crystal; space group; case; theory; remark; result; expt.
Cd₂SSe; P4̄m2, No. 115; +2% uniaxial strain along [001]; DFT-PBEsol; -; "lowest optical-branch frequency at the BZ center (negative for an imaginary mode) 48.42 1/cm; direction-averaged lattice contribution to the thermal conductivity at 300 K 9.333 W/mK; in-plane (⊥ c) lattice thermal conductivity at 300 K 9.334 W/mK; phonon thermal conductivity along the c-axis at 300 K 9.331 W/mK; average κL at 300 K (isotopically pure) 9.618 W/mK"; -
Pt₄S₃Se₄Te; Pm, No. 6; nanosheet, 1 layer; PBE+D3(BJ); -; cleavage energy 0.7 J/m²; -
KNiO₂ (potassium nickel oxide); Pmmn, No. 59; -; r2SCAN+U; -; mass per unit volume 3.85 g/cm3; -
BN; P63/mmc; -; DFT-PBEsol; -; "mass per unit volume 3.853 g/cm3; mean nearest-neighbor separation 1.749 Å; cell parameter a 2.484 Å; c 4.004 Å; min. NN distance for B 1.749 Å"; BN (phase not stated): density = 2.27 g/cm³ (theoretical density)
ferroelectric sodium nitrite; -; +2.25% shear strain between [010] and [100]; HSE06@PBE; -; calculated smallest direct gap 4.535 eV; unstrained NaNO2 (Imm2): optical gap = 3.14 eV (293.15 K, optical absorption edge)
Cs2LiGaF6; P-3m1; -; DFT-HSE06; -; calculated direct gap Eg^dir 8.81 eV; -
CuMn(OH)₂F₂; Cc, No. 9; -; DFT-r2SCAN; -; "mass per unit volume 4.23 g/cm3; signed distance to the hull of all other phases (positive above) 28 meV/atom; cohesive energy Ec 4.05 eV atom⁻¹"; -
intermetallic BaAlGa; P6̄m2, No. 187; -; DFT-r2SCAN; without LO-TO splitting; ω_max(Γ) 260 1/cm; -